Reported measurements

By experiment, one obtains for Hf2Cd (MoSi2 type, I4/mmm, Z = 2) a volume of the conventional unit cell of 127 Å³.
By experiment, one obtains for MgB2 (AlB2 type, P6/mmm, 3 atoms per cell, 298 K) a volume of the conventional unit cell of 29.02 Å³.
By experiment, one obtains for KDyP4O12 (C2/c, 72 atoms per cell, diffraction) a volume of the conventional unit cell of 939.6 Å³.
Measurements on C7H12INO (P-1, Z = 2, 293 K, diffraction) yield a volume of the conventional unit cell of 439.4 Å³.
By experiment, one obtains for HfV2 (Fd-3m, Z = 8, polycrystal, 295 K, powder X-ray diffraction) a volume of the conventional unit cell of 402.3 Å³.
Measurements on CeNiC2 (orthorhombic CeNiC2 type, Amm2, Z = 2, 300 K, neutron powder diffraction) yield a volume of the conventional unit cell of 108.6 Å³.
By experiment, one obtains for CaMg(CO3)2 (dolomite, R-3, hexagonal axes, 30 atoms per cell, single crystal, natural, Ca1.001Mg0.986Fe0.010Mn0.002) a volume of the conventional unit cell of 319.9 Å³.
Measurements on HfV2 (Fd-3m, Z = 8, diffraction) yield a volume of the conventional unit cell of 404.9 Å³.
By experiment, one obtains for UBe13 (NaZn13 type, Fm-3c, Z = 8) a volume of the conventional unit cell of 1084 Å³.
Measurements on Sr9Al6O18 (Pa-3, 264 atoms per cell, 300 K) yield a volume of the conventional unit cell of 3980 Å³.
Measurements on HfBe13 (NaZn13 type, Fm-3c, Z = 8, X-ray diffraction) yield a volume of the conventional unit cell of 1003 Å³.
By experiment, one obtains for H4WN2O3 (P3221, Z = 3, 100 K, diffraction) a volume of the conventional unit cell of 268.9 Å³.
By experiment, one obtains for HoInCu4 (cubic C15b, F-43m, Z = 4, single crystal, 120 K, single-crystal X-ray diffraction) a volume of the conventional unit cell of 369.9 Å³.
Measurements on Rb2CoBr4 (Pnma, Z = 4, 200 K, diffraction) yield a volume of the conventional unit cell of 981.8 Å³.
Measurements on Bi4TeS2 (joséite, R-3m, hexagonal axes, 21 atoms per cell) yield a volume of the conventional unit cell of 617.9 Å³.
By experiment, one obtains for CaGa4 (BaAl4 type, I4/mmm, 10 atoms per cell) a volume of the conventional unit cell of 202.9 Å³.
By experiment, one obtains for Fe4MnPB2 (alloy, I4/mcm, 32 atoms per cell, powder XRD) a volume of the conventional unit cell of 313.3 Å³.
Measurements on GeSb6Te10 (trigonal, R-3m, hexagonal axes, 51 atoms per cell) yield a volume of the conventional unit cell of 1599 Å³.
By experiment, one obtains for Ba5B3O9F (Pnma, 72 atoms per cell, 293 K, diffraction) a volume of the conventional unit cell of 1161 Å³.
Measurements on PbI2 (2H, P-3m1, Z = 1) yield a volume of the conventional unit cell of 125.7 Å³.
By experiment, one obtains for AgRuF7 (P21/c, Z = 4, diffraction) a volume of the conventional unit cell of 518.9 Å³.
Measurements on DySiPt (Pnma, Z = 4, diffraction) yield a volume of the conventional unit cell of 219.1 Å³.
By experiment, one obtains for RhSbSe (pyrite type, P213, Z = 4, 298 K, ordered) a volume of the conventional unit cell of 235.6 Å³.
By experiment, one obtains for Na6Mg2C4SO16 (Fd-3m, Z = 8, diffraction) a volume of the conventional unit cell of 2703 Å³.